Mn$_8$Si (space group Fmm2) was studied in DFT-r2SCAN, where its cell volume per atom equals 13 Å^3/atom.

Within PET-MAD-S 1.6 (machine-learned potential), lutetium tantalate (space group P2/c) is found to have a cell volume per atom of 12 Å^3/atom. As measured, it has a volume of 11.92 Å³/atom (diffraction).

HP1-silicon disulfide was studied in HSE06+D3, where its cell volume per atom equals 24 Å^3/atom. When SiS2 (I-42d) is measured, the volume is 21.34 Å³/atom (diffraction).

Within DFT-r2SCAN, Ba$_4$Ir$_3$Ag (space group Pm) is found to have a cell volume per atom of 31 Å^3/atom.